Calculated properties

According to PBEsol, SiC (space group Imm2) (P = 16 GPa) (remark: without LO-TO splitting) has a highest zone-center phonon frequency of 1021 cm⁻¹. In the lab, SiC (3-layer polytype, F-43m) at ambient pressure shows a highest zone-centre phonon of 795 cm⁻¹ (Raman).